YSc₂InN₄ (space group P4/mmm) (+2% biaxial strain in the (001) plane) was studied in r²SCAN, where its atomic volume equals 13.0 A^3/atom.

Within r2SCAN+rVV10, Ag₂InSnTe₄ (space group I-42m) is found to have an atomic volume of 34.5 A^3/atom.

V₃Zn (space group P4/mmm) was studied in r²SCAN, where its atomic volume equals 13.4 A^3/atom.

MgCdZn2Te3S (space group Cm) was studied in PET-OMAD-S (machine-learned potential), where its atomic volume equals 28.2 A^3/atom.

IrPtAl₄ (space group C2/m) was studied in optB88-vdW, where its atomic volume equals 14.7 A^3/atom.

Within r²SCAN, Li₂CaCu₂As₂ (space group R-3m) is found to have an atomic volume of 16.8 A^3/atom.

La2Cu3Zn4Ga (space group P-4m2) was studied in r²SCAN, where its atomic volume equals 18.5 A^3/atom.

Rb₃RhO₄ (space group I4/mmm) was studied in PET-OMat-S (machine-learned potential), where its atomic volume equals 20.9 A^3/atom.

Within r2SCAN+rVV10, YZrTe₄ (space group P2/m) is found to have an atomic volume of 32.7 A^3/atom.

Within r²SCAN, MgCdGe (space group F-43m) is found to have an atomic volume of 22.0 A^3/atom.

MgCoMnF₆ (space group P-31c) was studied in r2SCAN+U, where its atomic volume equals 11.8 A^3/atom.

Within LDA, YB₂ (space group I4/mmm) is found to have an atomic volume of 14.6 A^3/atom. Experimentally, YB2 (P6/mmm) has a volume of 11.98 Å³/atom (diffraction).

Al₂AsPSe₈ (space group C2) was studied in LDA, where its atomic volume equals 24.4 A^3/atom.

SrPt₂O₆ (space group P-31m) was studied in r²SCAN, where its atomic volume equals 14.1 A^3/atom.

Within r²SCAN, Li₂CuP₂O₇ (space group C2/c) is found to have an atomic volume of 12.2 A^3/atom.

InGa₄P₅ (space group R3m) (+1% uniaxial strain along [0001]) was studied in r²SCAN, where its atomic volume equals 21.4 A^3/atom.

Within PBEsol, Mg₂Si₂SbPAs₂ (space group C2) is found to have an atomic volume of 24.1 A^3/atom.

Within r²SCAN, Ru₂Rh₅Pt₅ (space group C2/m) is found to have an atomic volume of 14.4 A^3/atom.

Within r2SCAN+U, Mg₃₀FeVO₃₂ (space group P4/mmm) is found to have an atomic volume of 9.4 A^3/atom.

Sc₂Rh₅Ga (space group Pbam) was studied in r²SCAN, where its atomic volume equals 14.8 A^3/atom.

FeGeAsO (space group Pmc21) was studied in r²SCAN, where its atomic volume equals 16.9 A^3/atom.

Within PBEsol, RhNi₇ (space group Fm-3m) is found to have an atomic volume of 10.9 A^3/atom.

Within PBEsol, Cs₂KYBr₆ (space group Fm-3m) (+1.2% biaxial strain in the (001) plane) is found to have an atomic volume of 40.2 A^3/atom.

Within r²SCAN, La₂VWN₄ (space group P4/mmm) (1 + 1 superlattice) is found to have an atomic volume of 14.0 A^3/atom.